DFT-r2SCAN predicts that Ga9ZrSc2 [P4/mmm] has an energy above hull of 9 meV/atom, a cohesive energy of 3.78 eV/atom, a states at Fermi level of 0.37 per eV per atom, an unenhanced Sommerfeld coefficient of 10.3 mJ/(mol K²) and a density of 6.61 g/cm³. r2SCAN+rVV10 gives Zn4TeSe3 [R3m] an isochoric heat capacity (50 K) of 69.6 J/(mol K), an isochoric heat capacity (100 K) of 136.0 J/(mol K), an isochoric heat capacity (200 K) of 179.2 J/(mol K), an isochoric heat capacity (298 K) of 189.6 J/(mol K), an isochoric heat capacity (600 K) of 196.8 J/(mol K) and an isochoric heat capacity (1000 K) of 198.4 J/(mol K). DFT-r2SCAN gives Al2NiRh [Fm-3m] a lowest optical phonon at the zone centre (negative if imaginary) of 174.9 cm⁻¹, a mean linear thermal expansion coefficient at 300 K of 9.951 10⁻⁶/K, a mean Grüneisen parameter at 300 K of 1.925, a heat capacity at constant pressure at 300 K of 92.28 J/(mol K) and an entropy at 298.15 K of 106.24 J/(mol K). DFT-r2SCAN gives Sn2CuBa [Cmcm] an energy above hull of 25 meV/atom, a cohesive energy of 3.61 eV/atom, a states at Fermi level of 0.44 per eV per atom, an unenhanced Sommerfeld coefficient of 4.16 mJ/(mol K²), a density of 6.64 g/cm³ and a formation energy with spin-orbit coupling of -0.498 eV/atom. DFT-r2SCAN gives IrNiCo2Sc4 [R-3m] an energy above hull of 9 meV/atom, a cohesive energy of 5.24 eV/atom, a states at Fermi level of 0.35 per eV per atom, an unenhanced Sommerfeld coefficient of 6.64 mJ/(mol K²), a density of 7.12 g/cm³ and a formation energy with spin-orbit coupling of -0.569 eV/atom. DFT-r2SCAN gives YAG (Al5Y3O12) a volume at 300 K of 10.95 Å³/atom, a density at 300 K of 4.50 g/cm³, a static bulk modulus of 187 GPa, a bulk modulus at 0 K of 182 GPa, a bulk modulus at 300 K of 180 GPa and a heat capacity at constant pressure at 300 K of 352 J/(mol K). In the lab, Al5Y3O12 (Ia-3d) shows a volume of 10.82 Å³/atom (296 K, diffraction), a density of 4.56 g/cm³ (298 K, Ce-activated), a bulk modulus of 180 GPa and a heat capacity of 360 J/(mol K) (garnet, single crystal, 300 K). PET-MAD, harmonic, at constant volume, on a structure that the potential relaxed and DFT didn't predicts that ZrSi6 [Cmcm] has a harmonic heat capacity at 298 K by a learned potential of 144.2 J/(mol K). first-order quasi-harmonic phonons in HSE06 (with r2SCAN's k-mesh correction) predicts that PrBO3 [P-1] has a Reuss bulk modulus at 300 K by HSE06 of 94.1 GPa, a mean linear thermal expansion from 300 to 1000 K by HSE06 of 9.8 10⁻⁶/K, a mean linear thermal expansion at 300 K by HSE06 of 8.8 10⁻⁶/K, a mean Grüneisen parameter at 300 K by HSE06 of 1.14, a heat capacity at constant pressure at 300 K by HSE06 of 83.5 J/(mol K) and a thermal pressure coefficient at 300 K by HSE06 of 2.45 MPa/K. ab initio molecular dynamics (r2SCAN, at a learned potential's melting point) predicts that Sn3Ti2 [Cmce] has a heat of fusion by ab initio dynamics of 132.0 kJ/mol, a change of volume on melting of 8.6 %, a volume of the crystal at the calculated melting point, by ab initio dynamics of 22.25 Å³ per atom, a density of the melt at the calculated melting point, by ab initio dynamics of 6.21 g/cm³, a mean diffusion coefficient of the melt's atoms at the calculated melting point, by ab initio dynamics of 1.4 10⁻⁵ cm²/s and a density of states at the Fermi level of the melt at the calculated melting point, by ab initio dynamics of 0.92 per eV and atom. DFT-r2SCAN gives Co2Pt7 [Fmmm] an energy above hull of 0.0 meV/atom, a cohesive energy of 5.59 eV/atom, a states at Fermi level of 0.80 per eV per atom, an unenhanced Sommerfeld coefficient of 16.92 mJ/(mol K²), a density of 18.84 g/cm³ and a formation energy with spin-orbit coupling of -0.106 eV/atom. DFT-r2SCAN predicts that Ag2Cu2F5 [Cm] has an energy above hull of 129 meV/atom, a cohesive energy of 3.37 eV/atom, a states at Fermi level of 0.32 per eV per atom, an unenhanced Sommerfeld coefficient of 6.84 mJ/(mol K²) and a density of 6.17 g/cm³. DFT-r2SCAN gives Pt2PdSrO6 [Cmmm] an isochoric heat capacity (50 K) of 29 J/(mol K), an isochoric heat capacity (100 K) of 74 J/(mol K), an isochoric heat capacity (200 K) of 145 J/(mol K), an isochoric heat capacity (298 K) of 187 J/(mol K), an isochoric heat capacity (600 K) of 230 J/(mol K) and an isochoric heat capacity (1000 K) of 242 J/(mol K). DFT-r2SCAN predicts that GaPtHfMg [F-43m] has an energy above hull of 116 meV/atom, a cohesive energy of 4.86 eV/atom, a states at Fermi level of 0.36 per eV per atom, an unenhanced Sommerfeld coefficient of 3.40 mJ/(mol K²), a density of 11.24 g/cm³ and a formation energy with spin-orbit coupling of -0.703 eV/atom. DFT-r2SCAN gives Al8Fe4Hf [I4/mmm] an energy above hull of 0.0 meV/atom, a cohesive energy of 4.49 eV/atom, a states at Fermi level of 0.41 per eV per atom, an unenhanced Sommerfeld coefficient of 12.6 mJ/(mol K²), a density of 5.64 g/cm³ and a formation energy with spin-orbit coupling of -0.354 eV/atom. DFT-r2SCAN gives Rh5La7 [C2/m] an energy above hull of 20 meV/atom, a cohesive energy of 5.26 eV/atom, a states at Fermi level of 0.62 per eV per atom, an unenhanced Sommerfeld coefficient of 17.5 mJ/(mol K²) and a density of 7.43 g/cm³. DFT-r2SCAN predicts that Zr4AuS8 [F-43m] has an energy above hull of 70 meV/atom, a cohesive energy of 5.42 eV/atom, a states at Fermi level of 0.31 per eV per atom, an unenhanced Sommerfeld coefficient of 9.4 mJ/(mol K²), a density of 4.57 g/cm³ and a formation energy with spin-orbit coupling of -1.584 eV/atom.